DFT results

| compound | space group | theory | result | measured |
|---|---|---|---|---|
| W | Im-3m | PET-OMAD-S (machine-learned potential) | orientation-averaged linear thermal expansion coefficient α$_L$(300 K) 5.202 ppm/°C; Grüneisen parameter at 300 K 1.828; C$_p$ at 300 K 24.00 J/(mol K); entropy at 298.15 K 33.84 J/(mol K) | linear thermal expansion coefficient 4.5 10⁻⁶/K (fiber), Grüneisen parameter 1.62 (derived from expansion, compressibility and heat capacity), heat capacity 24.27 J/(mol K) (bcc, 293 K), standard entropy 7.8 cal/(mol K) (Na type (bcc), 298 K) |
| zinc-blende InSb | F-43m | PET-OMAD-S (machine-learned potential) | orientation-averaged linear thermal expansion coefficient α$_L$(300 K) 0.191 ppm/°C; Grüneisen parameter at 300 K 0.023; C$_p$ at 300 K 48.34 J/(mol K); entropy at 298.15 K 87.62 J/(mol K) | linear thermal expansion coefficient 4.8 10⁻⁶/K (sphalerite), Grüneisen parameter 0.56 (high-temperature value, thermal expansion), heat capacity 49.6 J/(mol K) (300 K, listed as cv), standard entropy 86.2 J/(mol K) (zincblende, 298 K) |
| SnSi$_3$C$_4$ | P$\bar{4}$3m, No. 215 | PET-OMAD-S (machine-learned potential) | orientation-averaged linear thermal expansion coefficient α$_L$(300 K) 2.554 ppm/°C; Grüneisen parameter at 300 K 0.680; C$_p$ at 300 K 120.80 J/(mol K); entropy at 298.15 K 91.68 J/(mol K) | - |
| LuTiN$_2$ | P4/mmm, No. 123 | DFT (PBEsol) | orientation-averaged linear thermal expansion coefficient α$_L$(300 K) 10.33 ppm/°C; Grüneisen parameter at 300 K 2.371; C$_p$ at 300 K 82.12 J/(mol K); entropy at 298.15 K 82.20 J/(mol K) | - |
| xenotime yttrium(III) phosphate (YPO4) | I4$_1$/amd, No. 141 | PET-OMAD-S (machine-learned potential) | orientation-averaged linear thermal expansion coefficient α$_L$(300 K) 4.645 ppm/°C; linear thermal expansivity normal to the c-axis at 300 K 4.215 ppm/°C; linear thermal expansion coefficient parallel to the c axis at 300 K 5.506 ppm/°C; Grüneisen parameter at 300 K 0.822; C$_p$ at 300 K 101.22 J/(mol K); entropy at 298.15 K 94.68 J/(mol K) | linear thermal expansion coefficient 5.7 10⁻⁶/K (zircon, 298 to 1273 K, dilatometer), linear thermal expansion coefficient 5.4 10⁻⁶/K (xenotime, high-temperature XRD), linear thermal expansion coefficient 5.9 10⁻⁶/K (zircon, along c, 293 to 793 K, high-temperature XRD), heat capacity 99.24 J/(mol K) (298.15 K, experimental value quoted from Gavrichev et al. 2010), standard entropy 93.84 J/(mol K) (298.15 K, experimental value quoted from Gavrichev et al. 2010) |
| Ti$_4$FeRe$_3$ | Im$\bar{3}$m, No. 229 | PET-OMAD-S (machine-learned potential) | orientation-averaged linear thermal expansion coefficient α$_L$(300 K) 6.965 ppm/°C; Grüneisen parameter at 300 K 1.649; C$_p$ at 300 K 185.20 J/(mol K); entropy at 298.15 K 230.40 J/(mol K) | - |
| In$_4$SbP$_3$ | P$\bar{4}$3m, No. 215 | DFT (PBEsol) | orientation-averaged linear thermal expansion coefficient α$_L$(300 K) 4.883 ppm/°C; Grüneisen parameter at 300 K 0.616; C$_p$ at 300 K 185.44 J/(mol K); entropy at 298.15 K 284.48 J/(mol K) | - |
| CsI | Fm-3m | DFT (PBEsol) | orientation-averaged linear thermal expansion coefficient α$_L$(300 K) 40.39 ppm/°C; Grüneisen parameter at 300 K 1.630; C$_p$ at 300 K 52.58 J/(mol K); entropy at 298.15 K 126.28 J/(mol K) | CsI (CsCl structure, Pm-3m): Grüneisen parameter 2 (298 K, thermal expansion data); CsI (CsCl type, Pm-3m): heat capacity 52.8 J/(mol K); CsI (Pm-3m): linear thermal expansion coefficient 48.6 10⁻⁶/K (300 K), standard entropy 127 J/(mol K) (298 K) |